First-principles data

* Sb2SnSe5 (space group P1), (001)-plane biaxial strain: -0.8%: HISS calculated Eg 2.40 eV
* RhAg5 (space group P4/mmm): HSEsol calculated Eg 0.00 eV
* TlMgPuCl6 (space group P-31c): HSE06 calculated Eg 3.60 eV
* Ir3PtGa4 (space group P4/mmm): HISS calculated Eg 0.00 eV
* BaLaMgRuO6 (space group Cm): HSE06 calculated Eg 2.49 eV
* Lu2O3 (space group Cmcm), (010)-plane biaxial strain: -3%: r²SCAN calculated Eg 2.74 eV; vs experiment: unstrained Lu2O3 (Ia-3): band gap 5.5 eV (optical edge)
* KNaYScTe4 (space group P2/m): PBEsol calculated Eg 0.79 eV
* CaO2 (space group C2/c): HSE06 calculated Eg 5.17 eV
* BaYScZrO6 (space group R3): HSE06 calculated Eg 5.91 eV
* Ra3CdGe2O8 (space group P-3m1): r²SCAN calculated Eg 3.46 eV
* Ba2P2O7 (space group Amm2): HSE06 calculated Eg 6.35 eV
* La3Ga2AlCr2O12 (space group I41/acd): r²SCAN calculated Eg 2.81 eV
* Na4TbY3Te8 (space group R-3m): HSE06 (remark: 4f levels left out) calculated Eg 1.81 eV
* clinopyroxene NaInGe2O6: HSE06 calculated Eg 4.40 eV
* RbKMg2As2 (space group P4mm), lattice parameters set to RbKMg2P2 values: PBEsol calculated Eg 1.38 eV
* SrPbHf2O6 (space group Imm2), +2% [001] uniaxial strain: HLE17 calculated Eg 4.07 eV
* Re2SSeTe2 (space group R3m): rVV10 calculated Eg 0.00 eV
* ZnAlCrS4 (space group Imma): HSE06 calculated Eg 2.61 eV
* Ba3As2S8 (space group P21/c): r2SCAN+rVV10 calculated Eg 1.86 eV
* Si5C2N4 (space group Cm): HSE06 calculated Eg 3.87 eV
* antifluorite Mg2Si: r2SCANh calculated Eg 0.78 eV; vs experiment: band gap 0.77 eV (cubic)
* HgMn3STe3 (space group Amm2): vdW-DF2 (remark: not the ground state) calculated Eg 0.00 eV
* C8H6Se2 (space group P21/c): r2SCAN+D3(BJ) calculated Eg 2.48 eV
* HfGa2 (space group P6/mmm): LDA calculated Eg 0.00 eV
* Ti2Pt2Ni2InAl (space group P-4m2), +1% uniaxial strain along [001], other dimensions held: PBEsol calculated Eg 0.00 eV
* BaNiO3 (space group P63mc), +2.4% [1-100] uniaxial strain: r²SCAN (remark: doubtful) calculated Eg 1.67 eV
* CsAuCdSe2 (space group Cmme), (001)-plane biaxial strain: -0.75%: RS-DDH calculated Eg 3.04 eV
* Hg3ZnS4 (space group Amm2), atomic ordering with Ima2 symmetry: HSEsol calculated Eg 0.77 eV
* Li4BeO3 (space group Cccm): GW (G₀W₀@r2SCAN) calculated Eg 8.75 eV
* NiPd2Pt (space group P4/mmm): r²SCAN calculated Eg 0.00 eV
* CsTl2Zn2Cl7 (space group R32): HSE06 calculated Eg 4.74 eV
* Fe1.5Ga0.5O3 (space group R-3c), disordered solid solution: HSE06 calculated Eg 3.43 eV